compound & symmetry & lab value & functional & result \\
\hline
Be$_{2}$SiO$_{4}$ & I-42d & Be2SiO4 (phenacite, R-3): linear thermal expansion coefficient 6.36 10⁻⁶/K (298 to 1273 K), Grüneisen parameter 1.02 (high-temperature limit, thermal expansion), heat capacity 22.84 cal/(mol K) (298 K); Be2SiO4 (phenakite, R-3): bulk modulus 201 GPa (single crystal, isothermal, single-crystal XRD compression) & first-order quasi-harmonic phonons in HSE06 (with r²SCAN's k-mesh correction) & mean linear thermal expansion at 300 K by HSE06 3.7 10⁻⁶/K; mean linear thermal expansion from 300 to 1000 K by HSE06 6.3 10⁻⁶/K; mean Grüneisen parameter at 300 K by HSE06 0.79; thermal pressure coefficient at 300 K by HSE06 2.21 MPa/K; Reuss bulk modulus at 300 K by HSE06 197.5 GPa; heat capacity at constant pressure at 300 K by HSE06 96.6 J/(mol K) \\
β-Lu$_{2}$Si$_{2}$O$_{7}$ & - & linear thermal expansion coefficient 5.4 10⁻⁶/K (polycrystal, 295 to 1523 K, dilatometry up to 1250 °C) & first-order quasi-harmonic phonons in HSE06 (with r²SCAN's k-mesh correction) & mean linear thermal expansion at 300 K by HSE06 2.3 10⁻⁶/K; mean linear thermal expansion from 300 to 1000 K by HSE06 3.4 10⁻⁶/K; mean Grüneisen parameter at 300 K by HSE06 0.47; thermal pressure coefficient at 300 K by HSE06 1.04 MPa/K; Reuss bulk modulus at 300 K by HSE06 153.0 GPa; heat capacity at constant pressure at 300 K by HSE06 188 J/(mol K) \\
ordered Ga$_{0.5}$Al$_{0.5}$F$_{3}$ & R-3 & - & first-order quasi-harmonic phonons in HSE06 (with r²SCAN's k-mesh correction) & mean linear thermal expansion at 300 K by HSE06 21.4 10⁻⁶/K; mean Grüneisen parameter at 300 K by HSE06 0.74; thermal pressure coefficient at 300 K by HSE06 2.02 MPa/K; Reuss bulk modulus at 300 K by HSE06 31.2 GPa; heat capacity at constant pressure at 300 K by HSE06 79.6 J/(mol K); volume at 300 K with vibrations by HSE06 12.07 Å³ per atom \\
Ca$_{6}$HfO$_{8}$ & Fm-3m & - & first-order quasi-harmonic phonons in HSE06 (with r²SCAN's k-mesh correction) & mean linear thermal expansion at 300 K by HSE06 11.4 10⁻⁶/K; mean linear thermal expansion from 300 to 1000 K by HSE06 12.8 10⁻⁶/K; mean Grüneisen parameter at 300 K by HSE06 1.52; thermal pressure coefficient at 300 K by HSE06 3.57 MPa/K; Reuss bulk modulus at 300 K by HSE06 101.8 GPa; heat capacity at constant pressure at 300 K by HSE06 314 J/(mol K) \\
delafossite CuScO$_{2}$ & R-3m & - & first-order quasi-harmonic phonons in HSE06 (with r²SCAN's k-mesh correction) & mean linear thermal expansion at 300 K by HSE06 4.9 10⁻⁶/K; mean linear thermal expansion from 300 to 1000 K by HSE06 6.3 10⁻⁶/K; mean Grüneisen parameter at 300 K by HSE06 0.79; thermal pressure coefficient at 300 K by HSE06 2.01 MPa/K; Reuss bulk modulus at 300 K by HSE06 137.1 GPa; heat capacity at constant pressure at 300 K by HSE06 78.8 J/(mol K) \\
α-PbO2-type ZnF$_{2}$ & - & ZnF2 (P42/mnm): linear thermal expansion coefficient 9.8 10⁻⁶/K, Grüneisen parameter 0.97, bulk modulus 105.2 GPa (adiabatic), heat capacity 65.7 J/(mol K) (298.15 K, evaluated compilation) & first-order quasi-harmonic phonons in HSE06 (with r²SCAN's k-mesh correction) & mean linear thermal expansion at 300 K by HSE06 11.6 10⁻⁶/K; mean linear thermal expansion from 300 to 1000 K by HSE06 13.2 10⁻⁶/K; mean Grüneisen parameter at 300 K by HSE06 1.08; thermal pressure coefficient at 300 K by HSE06 3.36 MPa/K; Reuss bulk modulus at 300 K by HSE06 92.7 GPa; heat capacity at constant pressure at 300 K by HSE06 66.3 J/(mol K) \\
SiPN3 & Pna21 & - & first-order quasi-harmonic phonons in HSE06 (with r²SCAN's k-mesh correction) & mean linear thermal expansion at 300 K by HSE06 0.9 10⁻⁶/K; mean linear thermal expansion from 300 to 1000 K by HSE06 2.3 10⁻⁶/K; mean Grüneisen parameter at 300 K by HSE06 0.21; thermal pressure coefficient at 300 K by HSE06 0.40 MPa/K; Reuss bulk modulus at 300 K by HSE06 151.7 GPa; heat capacity at constant pressure at 300 K by HSE06 66.0 J/(mol K) \\
Mg$_{4}$B$_{6}$O$_{12}$Te & I-43m & - & first-order quasi-harmonic phonons in HSE06 (with r²SCAN's k-mesh correction) & mean linear thermal expansion at 300 K by HSE06 2.6 10⁻⁶/K; mean linear thermal expansion from 300 to 1000 K by HSE06 4.7 10⁻⁶/K; mean Grüneisen parameter at 300 K by HSE06 0.59; thermal pressure coefficient at 300 K by HSE06 1.32 MPa/K; Reuss bulk modulus at 300 K by HSE06 169.9 GPa; heat capacity at constant pressure at 300 K by HSE06 327 J/(mol K) \\
YNiGe & Pnma & - & first-order quasi-harmonic phonons in HSE06 (with r²SCAN's k-mesh correction) & mean linear thermal expansion at 300 K by HSE06 12.1 10⁻⁶/K; mean linear thermal expansion from 300 to 1000 K by HSE06 12.6 10⁻⁶/K; mean Grüneisen parameter at 300 K by HSE06 1.76; thermal pressure coefficient at 300 K by HSE06 3.97 MPa/K; Reuss bulk modulus at 300 K by HSE06 105.6 GPa; heat capacity at constant pressure at 300 K by HSE06 73.5 J/(mol K) \\
orthorhombic-I ZrO$_{2}$ & Pbca & bulk modulus 290 GPa (OI); ZrO2 (baddeleyite, P21/c): heat capacity 56.1 J/(mol K) (298 K); ZrO2 (phase not stated): linear thermal expansion coefficient 10.5 10⁻⁶/K (engineering ceramic) & first-order quasi-harmonic phonons in HSE06 (with r²SCAN's k-mesh correction) & mean linear thermal expansion at 300 K by HSE06 5.5 10⁻⁶/K; mean linear thermal expansion from 300 to 1000 K by HSE06 6.7 10⁻⁶/K; mean Grüneisen parameter at 300 K by HSE06 1.37; thermal pressure coefficient at 300 K by HSE06 3.62 MPa/K; Reuss bulk modulus at 300 K by HSE06 216.8 GPa; heat capacity at constant pressure at 300 K by HSE06 56.7 J/(mol K) \\
C40 TaSi$_{2}$ & - & linear thermal expansion coefficient 8.85 10⁻⁶/K (300 to 1273 K), bulk modulus 192.5 GPa (295 K, resonant ultrasound spectroscopy), heat capacity 65.34 J/(mol K) (298.15 K) & first-order quasi-harmonic phonons in HSE06 (with r²SCAN's k-mesh correction) & mean linear thermal expansion at 300 K by HSE06 6.7 10⁻⁶/K; mean linear thermal expansion from 300 to 1000 K by HSE06 7.4 10⁻⁶/K; mean Grüneisen parameter at 300 K by HSE06 1.57; thermal pressure coefficient at 300 K by HSE06 3.95 MPa/K; Reuss bulk modulus at 300 K by HSE06 193.5 GPa; heat capacity at constant pressure at 300 K by HSE06 66.0 J/(mol K) \\
Y$_{6}$WO$_{12}$ & R-3 & - & first-order quasi-harmonic phonons in HSE06 (with r²SCAN's k-mesh correction) & mean linear thermal expansion at 300 K by HSE06 8.8 10⁻⁶/K; mean linear thermal expansion from 300 to 1000 K by HSE06 10.0 10⁻⁶/K; mean Grüneisen parameter at 300 K by HSE06 1.66; thermal pressure coefficient at 300 K by HSE06 4.01 MPa/K; Reuss bulk modulus at 300 K by HSE06 148.6 GPa; heat capacity at constant pressure at 300 K by HSE06 380 J/(mol K) \\